First-principles data

| compound | space group | system | experiment | theory | volume [A^3/atom] |
|---|---|---|---|---|---|
| orthorhombic CaAu₅Si₂ | No. 71 | - | - | r²SCAN | 19.0 |
| orthorhombic Nb₅Ag | No. 65 | uniaxial strain ε = -3% along [100] | - | MACE-MPA-0 (machine-learned potential) | 17.9 |
| tetragonal Ti₂TaC₃ | No. 129 | - | - | r²SCAN | 10.5 |
| monoclinic CaSiP₂O₈ | No. 15 | uniaxial strain ε = -1.2% along [001] | - | PBEsol | 11.0 |
| rhombohedral ordered Sr₀.₅Ca₀.₅O | No. 166 | - | - | r²SCAN | 15.4 |
| TlLaSnBr6 | P-31c | - | - | r2SCAN+rVV10 | 38.1 |
| cubic manganese telluride | No. 216 | - | MnTe (P63/mmc): volume = 25.70 Å³/atom (300 K, diffraction) | HSE06+D3 | 30.5 |
| orthorhombic TiTa₆W₅ | No. 71 | - | - | r²SCAN | 16.9 |
| Li3BiS3 | P-31m | - | - | r²SCAN | 20.1 |
| orthorhombic Ca₂MgRu₂ | No. 71 | - | - | r²SCAN | 21.8 |
| La2Pt3Sn | P63/mmc | - | - | r²SCAN | 24.3 |
| tetragonal CaIr₂Sn₂ | No. 129 | - | - | PET-MAD-S 1.6 (machine-learned potential) | 21.4 |
| orthorhombic HfScRu | No. 47 | superlattice period 1 + 1 | - | PBEsol | 18.1 |
| hexagonal PdIr₃Ge₂ | No. 187 | - | - | BEEF-vdW | 15.0 |
| tetragonal Ta₆RuRh | No. 139 | - | - | r²SCAN | 16.8 |
| tetragonal ordered CuGa₀.₅Al₀.₅Se₂ | No. 82 | - | - | r²SCAN | 21.7 |